RbIO2Cl2 (Cmcm) by r2SCAN+rVV10 => calculated least direct gap with spin-orbit coupling 3.69 eV
1L-GaTe/1L-MoₓW₁₋ₓS₂ (x = 0.75) by r2SCAN+rVV10 with HSE06 band edges (remark: this method failed a lab check: barrier for holes) => hole barrier from the lower sheet into the upper -0.501 eV
CaY2IrO6 (P21/c) by DFT (r2SCAN) => mean electron mass 12.00 electron masses
ordered Sc₀.₅Al₀.₅N (R3m, No. 160), +1% biaxial strain in the (0001) plane by DFT (r2SCAN) => lowest optical phonon at the zone centre (negative if imaginary) 178.3 cm⁻¹, mean lattice thermal conductivity at 300 K 70.53 W/(m K), lattice thermal conductivity across the c axis at 300 K 81.11 W/(m K), lattice thermal conductivity along the c axis at 300 K 49.37 W/(m K), mean lattice thermal conductivity at 300 K with a single isotope of each element 70.58 W/(m K)
O₆SbSr₂Y (P2₁/c, No. 14), Y antisite on the Sr site, in the growth that favours it most by r2SCAN with HSE06 band edges => formation energy with Fermi level in mid gap 0.44 eV
Cu₃VSe₄(110) on top of Y₂O₃(110) by r2SCAN+rVV10 => shortest distance across 1.86 Å
3R-InSe, Se-site Nb (site 1 of 2), 1 in 14 by r2SCAN+D3(BJ) => net spin moment of the cell 1 μB, largest spin moment on one atom 1.055 μB
Al₂O₃, Niᵢ migration, θ-phase, doubly positive, unpaired electrons: 2 by RPA+ on HSE06's orbitals (remark: this method missed its lab check) => migration barrier (along [0 1 0]) 0.59 eV
AgLuSn (P6̄2m, No. 189) by DFT (r2SCAN) => interband ε2 (0.5 eV) 17, interband ε2 (0.75 eV) 17, interband ε2 (1 eV) 18, interband ε2 (1.25 eV) 24, interband ε2 (1.5 eV) 24, interband ε2 (2 eV) 20
ZnGeAs₂(100)/BaSnO₃(100), lattice match 2 by r2SCAN+rVV10 with HSE06 band edges => valence offset (film less substrate) 1.69 eV, conduction offset (film less substrate) 0.123 eV
MgO(100) on top of Mo₂N(001) by r2SCAN+rVV10 (remark: carriers leaked into the film; an idealized interface; this method failed its lab check) => inverse interface capacitance with frozen ions 0.6 m²/F, added equivalent oxide thickness with frozen ions 0.2 Å
Co₃NiZr₂ (R3̄m, No. 166) by DFT (r2SCAN) => energy of formation -0.26 eV per atom
AgInScY (F4̄3m, No. 216), neutral Sc antisite on the Y site, 32-atom cell, from the pure elements by hybrid DFT (HSE06) (remark: doubtful: it includes the strain energy of another functional's geometry) => defect formation energy 0.16 eV
AcNaO₆Te₂ (C2/c, No. 15) by DFT (r2SCAN) => mean Bader basin volume (Na) 9.0 Å³, mean Bader basin volume (Ac) 22.3 Å³, mean Bader basin volume (Te) 21.2 Å³, mean Bader basin volume (O) 17.1 Å³
In4AlPAs4 (Imm2) by PET-OMAD-S (machine-learned potential) => lowest optical phonon at the zone centre (negative if imaginary) 43.32 cm⁻¹
BiO₆RuSb (P3̄1c, No. 163) by r2SCAN shifted to the HSE06 gap => calculated onset above band gap 0.03 eV, onset of direct absorption at 10 per μm 1.79 eV, direct absorption at 589 nm 25 per μm, efficiency of an ideal solar cell 0.5 μm thick by direct absorption 27.1 %
C₂CuN₇Sr₆ (P2₁/c, No. 14) by DFT (r2SCAN) => field gradient Vzz (Cu) -12.4 ×10²¹ V/m², field gradient's asymmetry (Cu) 0.05, quadrupole coupling size (Cu) 66.2 MHz, highest NQR line (Cu) 33.1 MHz, field gradient Vzz (C) -3.80 ×10²¹ V/m², field gradient's asymmetry (C) 0.05
Rb2Te3 (Pnma) by HSEsol => volume 39.5 Å³ per atom [expt.: volume = 40.83 Å³/atom (diffraction)]
AcB₂MoO₆ (R3̄, No. 148) by r2SCAN+U => mean spins with what they induce (Mo) 3 μB
YZr4O9 (P1), (001) surface, ending in YO over O, Zr and 2 O and, on the other side, ending in O over Zr and O by DFT (r2SCAN) => mean surface energy 1.37 J/m², mean tensile surface stress averaged over directions -0.3 N/m
AlNbRu₂ (P4/mmm, No. 123) by DFT (LDA) => density of states within about 0.2 eV of the Fermi level 0.332 states/eV per atom, mean Fermi velocity 4.311 10⁵ m/s
Nb4AuC2Se (P-6m2) by DFT (r2SCAN) => states at the Fermi level 0.46 per eV per atom
OSe₃Te (P1, No. 1), +2% biaxial strain in the (010) plane by hybrid DFT (HSE06) => calculated band gap 2.10 eV
GaAlTe3 (Cc), Al vacancy by r2SCAN+rVV10 with HSE06 band edges (remark: further charges may be stable) => transition level above valence band (-1/-2) 1.01 eV, transition level below conduction band (-1/-2) 0.40 eV, transition level above valence band (-2/-3) 1.25 eV, transition level below conduction band (-2/-3) 0.15 eV